Computed values

Compound & Symmetry & Functional & Result & experiment \\
\hline
tetragonal Bi$_2$PdRuZr$_2$ & I$\bar{4}$2d, no. 122 & DFT (r2SCAN) & quadrupole coupling size (Ru) 6.21 MHz; highest NQR line (Ru) 1.86 MHz; field gradient Vzz (Bi) -10.8 ×10²¹ V/m²; field gradient's asymmetry (Bi) 0.80; quadrupole coupling size (Bi) 111 MHz; highest NQR line (Bi) 17.5 MHz & - \\
tetragonal Ag$_3$Pd$_4$Mn & I4/mmm, no. 139 & DFT (r2SCAN) & quadrupole coupling size (Pd) 45.2 MHz; highest NQR line (Pd) 12.4 MHz & - \\
Ba8InGa2 & C2/m & DFT (r2SCAN) & quadrupole coupling size (Ga) 16.5 MHz; highest NQR line (Ga) 8.86 MHz & - \\
pyrite-type ruthenium disulfide & Pa$\bar{3}$, no. 205 & DFT (r2SCAN) & quadrupole coupling size (S) 26.3 MHz; highest NQR line (S) 13.1 MHz & - \\
LaIn(PO4)2 & P-3 & DFT (r2SCAN) & quadrupole coupling size (In) 146 MHz; highest NQR line (In) 24.4 MHz; field gradient Vzz (P) -1.17 ×10²¹ V/m²; field gradient's asymmetry (P) 0.00 & - \\
ScTi2NiCu2Al3 & Amm2 & DFT (r2SCAN) & quadrupole coupling size (Ti) 15.5 MHz; highest NQR line (Ti) 3.24 MHz; field gradient Vzz (Ni) -3.83 ×10²¹ V/m²; field gradient's asymmetry (Ni) 0.30; quadrupole coupling size (Ni) 15.0 MHz; highest NQR line (Ni) 7.61 MHz & - \\
tetragonal GaAg$_2$BaGe & P4/nmm, no. 129 & DFT (r2SCAN) & quadrupole coupling size (Ga) 10.4 MHz; highest NQR line (Ga) 5.21 MHz; field gradient Vzz (Ge) 4.50 ×10²¹ V/m²; field gradient's asymmetry (Ge) 0.00; quadrupole coupling size (Ge) 21.3 MHz; highest NQR line (Ge) 3.55 MHz & - \\
tetragonal ZrHf$_4$N$_4$ & I4/m, no. 87 & DFT (r2SCAN) & quadrupole coupling size (Zr) 18.9 MHz; highest NQR line (Zr) 5.68 MHz; field gradient Vzz (N) 0.43 ×10²¹ V/m²; field gradient's asymmetry (N) 0.62; quadrupole coupling size (N) 0.214 MHz; highest NQR line (N) 0.194 MHz & - \\
triclinic C$_{16}$H$_{12}$BrNO$_3$ & P$\bar{1}$, no. 2 & r2SCAN+rVV10 & quadrupole coupling size (Br) 546 MHz; highest NQR line (Br) 274 MHz & - \\
BaSr2Ag & Cmcm & DFT (r2SCAN) & quadrupole coupling size (Sr) 7.72 MHz; highest NQR line (Sr) 1.27 MHz; field gradient Vzz (Ag) -5.76 ×10²¹ V/m²; field gradient's asymmetry (Ag) 0.82 & - \\
tetragonal AlHf$_4$Ge & P4/mcc, no. 124 & DFT (r2SCAN) & quadrupole coupling size (Al) 4.71 MHz; highest NQR line (Al) 1.41 MHz; field gradient Vzz (Ge) 12.8 ×10²¹ V/m²; field gradient's asymmetry (Ge) 0.00; quadrupole coupling size (Ge) 60.5 MHz; highest NQR line (Ge) 10.1 MHz & - \\
orthorhombic ReBa$_2$H$_7$ & Fmm2, no. 42 & DFT (r2SCAN) & quadrupole coupling size (Re) 361 MHz; highest NQR line (Re) 107 MHz & - \\
orthorhombic AlTaB$_4$ & Immm, no. 71 & DFT (r2SCAN) & quadrupole coupling size (B) 0.829 MHz; highest NQR line (B) 0.422 MHz & - \\
orthorhombic ZrGeTe$_3$Se & Cmc2$_1$, no. 36 & r2SCAN+rVV10 & quadrupole coupling size (Ge) 57.2 MHz; highest NQR line (Ge) 9.52 MHz; field gradient Vzz (Se) -21.0 ×10²¹ V/m²; field gradient's asymmetry (Se) 0.80 & - \\
orthorhombic strontium borohydride (Sr(BH$_4$)$_2$) & Pbcn, no. 60 & DFT (r2SCAN) & quadrupole coupling size (B) 0.206 MHz; highest NQR line (B) 0.112 MHz & - \\
beta-lithium gallate & - & DFT (r2SCAN) & quadrupole coupling size (Ga) 5.22 MHz; highest NQR line (Ga) 2.65 MHz & quadrupole coupling 6.17 MHz (for Ga, for ⁶⁹Ga, by solid-state NMR, on a powder) \\
tetragonal MoTaC & P4/nmm, no. 129 & DFT (r2SCAN) & quadrupole coupling size (Mo) 2.57 MHz; highest NQR line (Mo) 0.772 MHz; field gradient Vzz (C) -0.68 ×10²¹ V/m²; field gradient's asymmetry (C) 0.00 & - \\
tetragonal AlGa$_3$Cu$_4$La$_2$ & P$\bar{4}$m2, no. 115 & DFT (r2SCAN) & quadrupole coupling size (Al) 5.79 MHz; highest NQR line (Al) 1.74 MHz & - \\
monoclinic BaCuTe$_2$O$_6$ & C2/c, no. 15 & r2SCAN+U & quadrupole coupling size (Cu) 38.2 MHz; highest NQR line (Cu) 19.2 MHz; field gradient Vzz (Te) -43.8 ×10²¹ V/m²; field gradient's asymmetry (Te) 0.18 & - \\
tetragonal In$_3$La$_2$Sr & P4/mmm, no. 123 & DFT (r2SCAN) & quadrupole coupling size (La) 18.0 MHz; highest NQR line (La) 3.85 MHz & - \\
Ca2PdSb & P21/m & r2SCAN+rVV10 & quadrupole coupling size (Sb) 70.1 MHz; highest NQR line (Sb) 20.4 MHz & - \\
CsLiPtCl6 & P312 & r2SCAN+rVV10 & quadrupole coupling size (Li) 0.025 MHz; highest NQR line (Li) 0.013 MHz; field gradient Vzz (Cl) 27.2 ×10²¹ V/m²; field gradient's asymmetry (Cl) 0.15; quadrupole coupling size (Cl) 53.8 MHz; highest NQR line (Cl) 27.0 MHz & - \\
rhombohedral ZnHfPN & R$\bar{3}$m, no. 166 & DFT (r2SCAN) & quadrupole coupling size (N) 0.646 MHz; highest NQR line (N) 0.484 MHz & - \\
tetragonal AlRu$_5$Sc$_2$B$_2$ & P4/mbm, no. 127 & DFT (r2SCAN) & quadrupole coupling size (Al) 2.84 MHz; highest NQR line (Al) 0.852 MHz; field gradient Vzz (B) 0.19 ×10²¹ V/m²; field gradient's asymmetry (B) 0.54; quadrupole coupling size (B) 0.184 MHz; highest NQR line (B) 0.096 MHz & - \\
SbAsSe3 & Pnma & r2SCAN+rVV10 & quadrupole coupling size (As) 13.3 MHz; highest NQR line (As) 6.63 MHz & - \\
orthorhombic CsTcO$_4$NCl & P2$_1$2$_1$2$_1$, no. 19 & DFT (r2SCAN) & quadrupole coupling size (Tc) 61.8 MHz; highest NQR line (Tc) 10.1 MHz; field gradient Vzz (N) -4.38 ×10²¹ V/m²; field gradient's asymmetry (N) 0.15; quadrupole coupling size (N) 2.17 MHz; highest NQR line (N) 1.71 MHz & - \\
La2MgSnN & P4/mmm & DFT (r2SCAN) & quadrupole coupling size (Mg) 13.6 MHz; highest NQR line (Mg) 4.08 MHz; field gradient Vzz (Sn) -11.6 ×10²¹ V/m²; field gradient's asymmetry (Sn) 0.00; field gradient Vzz (N) 4.88 ×10²¹ V/m²; field gradient's asymmetry (N) 0.00 & - \\
Na2ReF6 & P42/mnm & DFT (r2SCAN) & quadrupole coupling size (Re) 340 MHz; highest NQR line (Re) 98.1 MHz & - \\
SrCaSn & Pnma & DFT (r2SCAN) & quadrupole coupling size (Ca) 0.775 MHz; highest NQR line (Ca) 0.165 MHz; field gradient Vzz (Sn) -2.16 ×10²¹ V/m²; field gradient's asymmetry (Sn) 0.97 & - \\
tetragonal Rh$_6$NiMn & P4/mmm, no. 123 & DFT (r2SCAN) & quadrupole coupling size (Ni) 2.20 MHz; highest NQR line (Ni) 1.10 MHz & - \\
monoclinic U$_2$LiK$_2$S$_6$ & C2/m, no. 12 & r2SCAN+rVV10 & quadrupole coupling size (Li) 0.044 MHz; highest NQR line (Li) 0.024 MHz & - \\
trigonal calcium magnesium nitride (CaMg$_2$N$_2$) & P$\bar{3}$m1, no. 164 & DFT (r2SCAN) & quadrupole coupling size (Mg) 7.46 MHz; highest NQR line (Mg) 2.24 MHz; field gradient Vzz (N) 0.74 ×10²¹ V/m²; field gradient's asymmetry (N) 0.00; quadrupole coupling size (N) 0.365 MHz; highest NQR line (N) 0.273 MHz & - \\